## BiLu3Sb2O6 (space group C2/m)
GGA-PBEsol results
calculated band gap: 0.00 eV

## CaReF6 (space group R-3), -0.8% uniaxial strain along [0001]
GGA-PBEsol results
remark: doubtful: the cell may not be fully relaxed
calculated band gap: 1.56 eV

## MnLiK2H6 (space group P-3m1)
HSE results
calculated band gap: 2.79 eV

## Li2SiH6 (space group P42/mnm)
r²SCAN results
calculated band gap: 3.17 eV

## Bi2SO5 (space group P1), at 7.5 GPa
mBJ results
calculated band gap: 3.33 eV

## eta-Mn3N2, uniaxial strain ε = -0.8% along [001]
r²SCAN results
calculated band gap: 0.00 eV

## GaMoF6 (space group R-3)
HSE results
calculated band gap: 4.34 eV

## MgNaAsO4 (space group I-4), pressurized to 20 GPa
HSE results
calculated band gap: 6.16 eV

## PdTa2S6 (space group C2/m), biaxially strained by +1.5% in the (001) plane, cell otherwise fixed
HISS results
calculated band gap: 0.78 eV
expt.: PdTa2S6 (C2/m): band gap 0.82 eV (nanostructure, 3 layers)

## HfPdAu4 (space group C2/m)
HSE results
calculated band gap: 0.00 eV

## NaRuBi2O6 (space group P21/c), (001) surface, 8.0 Å film
GGA-PBEsol results
remark: not the ground state
calculated band gap: 0.00 eV

## HgGa2SnAsP3 (space group Cm)
DD-RSH-CAM with spin-orbit coupling results
calculated band gap: 1.07 eV

## RhNbTaTi (space group F-43m), (110) facet, slab thickness = 6.7 Å
r²SCAN results
calculated band gap: 0.00 eV

## RuCo3Ni (space group Cmcm)
GGA-PBEsol results
calculated band gap: 0.00 eV

## ordered AlSb0.25As0.75 (space group P-43m)
HSE06 with spin-orbit coupling results
calculated band gap: 1.21 eV

## Cr3In2O8 (space group C2/m)
HSE results
calculated band gap: 0.66 eV